Calculated properties

formula  symmetry  case  functional  calculated bandgap [eV]  experimental value
alpha-NaAlO₂  No. 166  -  DD-r2SCANH  9.10  -
tetragonal SnSiO₄  No. 82  on the lattice of GeSiO4  HSE03  4.72  -
LiTaO2  R3m  -  HSE06  2.70  -
hexagonal K₃P  No. 194  -  DD-r2SCANH  1.34  -
tetragonal Ga₂AsBi  No. 115  -2.25% biaxial strain in the (110) plane, other dimensions held  HSE06  0.18  -
tetragonal Mg₄Pt₃Sb₄  No. 121  -  r2SCAN  0.00  -
orthorhombic RbSb₃O₄Cl₂  No. 38  -  G0W0 with spin-orbit coupling  3.63  -
B1 HfN  -  +1.6% uniaxial strain along [110], other dimensions held  r2SCAN  0.00  unstrained HfN (Fm-3m): band gap 0 eV (a metal, no gap)